r²SCAN+U gives CaMoO3 (C2/c) a shear modulus of 73.2 GPa, a Young's modulus of 193 GPa, a Poisson ratio of 0.32, a density of 5.02 g/cm³, a hydrostatic bulk modulus of 172 GPa and a universal anisotropy index of 0.69. In experiments on CaMoO3 (perovskite type, Pnma), the density is 5.171 g/cm³ (X-ray cell volume).

r²SCAN+rVV10 predicts that anti-Ruddlesden–Popper Ca4Bi2O has a shear modulus of 34.8 GPa, a Young's modulus of 85.1 GPa, a Poisson ratio of 0.22, a density of 5.40 g/cm³, a hydrostatic bulk modulus of 51.1 GPa and a universal anisotropy index of 0.19.

r²SCAN+rVV10 gives trigonal Zr2CoCuGe2 (P3m1) a shear modulus of 90 GPa and a Young's modulus of 227 GPa.

DFT (r2SCAN) predicts that trigonal MnCo3Ge2 (P-3m1) has a shear modulus of 87 GPa and a Young's modulus of 228 GPa.

r²SCAN+U gives tetragonal Ba3CoO5 (I4/mcm) a shear modulus of 38.3 GPa, a Young's modulus of 98.6 GPa, a Poisson ratio of 0.29, a density of 5.92 g/cm³, a hydrostatic bulk modulus of 77.0 GPa and a universal anisotropy index of 0.34.

DFT (r2SCAN) predicts that orthorhombic CeNi (Cmcm) has a shear modulus of 14.3 GPa, a Young's modulus of 39.5 GPa, a Poisson ratio of 0.38, a density of 8.05 g/cm³, a hydrostatic bulk modulus of 54.0 GPa and a universal anisotropy index of 0.79. In the lab, CeNi (Cmcm) shows a bulk modulus of 25 GPa (295 K, powder X-ray diffraction under pressure).

DFT (r2SCAN) predicts that rhombohedral Mg5Rh2 (R-3m) has a shear modulus of 38.5 GPa, a Young's modulus of 98.0 GPa, a Poisson ratio of 0.27, a density of 4.50 g/cm³, a hydrostatic bulk modulus of 71.5 GPa and a universal anisotropy index of 0.77.

r²SCAN+rVV10 predicts that triclinic (C6H8N2)(C6Br2F4) (P-1) has a shear modulus of 5.7 GPa, a Young's modulus of 15.0 GPa, a Poisson ratio of 0.32, a density of 2.14 g/cm³, a hydrostatic bulk modulus of 12.7 GPa and a universal anisotropy index of 8.0.